Simulation summary

According to PBEsol, Cr1 Ni2 Sn1 (Pm-3m) (remark: not the ground state) has a formation energy of 0.04 eV/atom.
According to r2SCAN, Na2UHfN4 (P2/m) has a r2SCAN gap without the coupling of 1.09 eV.
According to PET-OMat-S (machine-learned potential), Al1 Cu1 Y2 (Fm-3m) has a lowest optical phonon at the zone centre (negative if imaginary) of 48.74 cm⁻¹.
At the r2SCAN level, Hf1 In1 Ir1 O6 (P4₂nm) shows a hole mass (in the ab plane) of 9.9 m_e and a hole mass (along c) of 1.8 m_e.
According to r2SCAN, Co1 Mn6 Ru1 (Cmmm) has a magnetisation of 0.96 T and a spin polarisation at Fermi level of -3 %.
According to LDA, Au4 Sb1 Sn3 (I4/mmm) (remark: doubtful: it includes the strain energy of another functional's geometry) has a formation energy of -0.14 eV/atom.
At the Meep, on r2SCAN level, Ba1 In1 O3 (Pm-3m) shows a wire-grid extinction ratio at 248 nm of 2.6 dB and a wire-grid transmittance at 248 nm of 86 %.
At the rVV10 level, a sheet of MgPb2I6 (C2/m) (1 layer) shows a surface ionization energy of 6.25 eV.
According to r2SCAN, La3RhIr2Sn3 (P-62m) has a field gradient Vzz (La) of -9.54 ×10²¹ V/m², a field gradient's asymmetry (La) of 0.71, a quadrupole coupling size (La) of 47.5 MHz, a highest NQR line (La) of 9.64 MHz and a field gradient's asymmetry (Rh) of 0.00.
At the HSE06 level, a Gd atom occupying a Zn lattice site in ordered Mg₀.₅Zn₀.₅O (R-3m) (remark: 4f levels left out) shows a transition level above valence band (+1/0) of 4.45 eV and a transition level below conduction band (+1/0) of 0.02 eV.
According to MACE-MPA-0 (machine-learned potential), Ga2 In1 P2 Sb1 (Cm) has a lowest optical phonon at the zone centre (negative if imaginary) of 40.52 cm⁻¹.
According to r2SCAN, F5 Sb1 Sn1 (Cc) has a mean Bader charge (Sn) of 1.63 e, a mean Bader charge (Sb) of 2.24 e and a mean Bader charge (F) of -0.78 e.
At the r2SCAN+rVV10 level, Bi1 Ca3 P1 (Pnma) shows a mean Bader basin volume (Ca) of 16.2 Å³, a mean Bader basin volume (Bi) of 64.6 Å³ and a mean Bader basin volume (P) of 41.7 Å³.
At the r2SCAN level, Au3 Mn2 Pd3 (Immm) shows a mean Bader basin volume (Mn) of 10.8 Å³, a mean Bader basin volume (Pd) of 16.7 Å³ and a mean Bader basin volume (Au) of 18.7 Å³.
According to r2SCAN+rVV10, cubic Au(111) on orthorhombic InS(010) (remark: this method failed a lab check: work of separation) has a work of separation of 1.18 J/m².
According to r2SCAN, MgO (Pm-3m) has a strongest infrared line of 120 cm-1, a strongest infrared line's intensity of 1386 km/mol, a total infrared intensity of 1386 km/mol and a highest polar longitudinal frequency of 628 cm-1. Experiment gives MgO (Fm-3m) a zone-centre LO phonon of 21.52 THz.
At the PBEsol level, AgAlSiSe4 (I-4) (-2% uniaxial strain along [001]) shows a lowest optical phonon at the zone centre (negative if imaginary) of 50.51 cm⁻¹, a mean electronic relative permittivity of 7.594, a long-wavelength refractive index (mean over directions) of 2.756 and a birefringence (extraordinary less ordinary index) of -0.061.
At the r2SCAN level, the Mg1 Pt4 Sn3 Sr2 (101) surface (P-4m2) (terminated by 2 Sr, with PtSn beneath and, on the other side, MgPt-terminated, with PtSn beneath) shows a mean surface energy of 0.92 J/m² and a mean tensile surface stress averaged over directions of 0.5 N/m.
At the PET-MAD-S 1.6 (machine-learned potential) level, La2Au6Zn (P-3m1) shows a formation energy of -0.64 eV/atom.
At the HSE06 level, the Al1 Ta1 Ti1 W1 (110) surface (P4mm) (6.9 Å film) (remark: doubtful: it includes the strain energy of another functional's geometry) shows a surface energy of 2.60 J/m2.
According to r2SCAN, La1 Pt2 Sc1 (R-3m) has a shear modulus of 32.1 GPa, a Young's modulus of 86.4 GPa, a Poisson ratio of 0.35, a density of 10.6 g/cm³, a hydrostatic bulk modulus of 90.5 GPa and a universal anisotropy index of 0.50.
According to r2SCAN, perovskite GdScO₃ (at 300 K) has a lattice thermal conductivity of 4.0 W/(m K), an isotopically pure lattice thermal conductivity of 4.0 W/(m K), a lattice thermal conductivity in 100 nm grains of 2.7 W/(m K), a lattice thermal diffusivity of 1.5 mm²/s, an isochoric heat capacity of 2.65 MJ/(m³ K) and a heat capacity weighted anharmonic linewidth percent of frequency of 2.9. In the lab, it shows a thermal conductivity of 3.5 W/(m K) (350 K, 3-omega).
According to vdW-DF, Nb1 S3 Se2 Te1 W2 (Cm) (remark: doubtful: it includes the strain energy of another functional's geometry) has a formation energy of -0.74 eV/atom.
At the r2SCAN+SOC level, negative charge carriers (e⁻) in Au1 Nb1 O8 P2 (C2/m) shows a highest power factor over relaxation time (with a coefficient of at least 100 microvolt per K, 300 K) of 6.2 ×10¹⁰ W/(m K² s).
At the r2SCAN level, Cd1 Cl6 Ge1 Li2 (R3) shows a mean Bader basin volume (Li) of 3.8 Å³, a mean Bader basin volume (Cd) of 16.2 Å³, a mean Bader basin volume (Ge) of 16.6 Å³ and a mean Bader basin volume (Cl) of 30.0 Å³.
According to HSEsol+SOC, Ta2NbMo3 (R-3m) (on the lattice of Hf2NbMo3) has a calculated band gap of 0.00 eV.
At the r2SCAN level, Zr2TiNi2 (Immm) shows an absorption of a small sphere in water (400 to 700 nm) of 15 μm²/μm³ and an absorption of a small sphere in water (700 to 1350 nm) of 4.4 μm²/μm³.
At the HSE06+SOC level, negative charge carriers (e⁻) in Se2 Te1 (R-3m) shows a highest power factor over relaxation time (600 K) of 17 ×10¹⁰ W/(m K² s) and a highest power factor over relaxation time (900 K) of 30 ×10¹⁰ W/(m K² s).
According to r2SCAN+rVV10, Mo3 S4 Se4 W1 (P3m1) (at 600 K) has a median speed (heat carriers along the worst direction) of 1.4 km/s and a median lifetime (heat carriers along the worst direction) of 60 ps.
According to r2SCAN+SOC, mobile holes (h⁺) in Bi1 Ca2 Ga1 O6 (P2₁/c) has a Seebeck coefficient at 600 K (doping 1e+18 per cm³) of 822 μV/K, a Seebeck coefficient at 600 K (doping 1e+19 per cm³) of 624 μV/K, a Seebeck coefficient at 600 K (doping 1e+20 per cm³) of 426 μV/K and a Seebeck coefficient at 600 K (doping 1e+21 per cm³) of 234 μV/K.
At the PET-OMAD-S (machine-learned potential) level, Al2 B1 In1 N4 (P-42m) (+3.6% uniaxial strain along [001], other dimensions held) shows an energy relative to the unstrained cell of 12.31 meV/atom and a uniaxial stress, positive in tension of 10.69 GPa.
At the vdW-DF2 level, Br4 Ti1 (Pa-3) shows a lattice constant a of 11.456 Å. Experiment gives Br4 Ti1 (Pa-3) a = 11.3 Å (cubic, X-ray diffraction).